[r²SCAN] Nb2PtAl3 in Cmmm, +1% biaxial strain in the (001) plane: lattice constant a = 3.671 Å, lattice constant b = 12.39 Å, lattice constant c = 4.231 Å, density = 7.972 g/cm³, mean distance to the nearest neighbour = 2.734 Å, shortest distance from Pt to its first shell of neighbours = 2.709 Å
[r²SCAN] LaAuBi2 in P4/nmm, Ag substituting for Au, 1 in 8: lattice constant a = 4.676 Å, lattice constant c = 10.33 Å, mean distance from the doped site to its 12 nearest neighbours = 3.199 Å, change in volume per atom = 0.179 %
[optB86b-vdW] orthorhombic CsGeB3O7 in No. 33: lattice constant a = 9.578 Å, lattice constant b = 9.711 Å, lattice constant c = 7.031 Å; vs measured: a = 9.542, b = 9.823, c = 7.009 Å (293 K, diffraction, on the paper's own axes)
[GGA-PBEsol] rhombohedral PbSnSeTe in No. 160: lattice constant a = 4.380 Å, lattice constant c = 21.44 Å, density = 7.447 g/cm³, mean distance to the nearest neighbour = 3.046 Å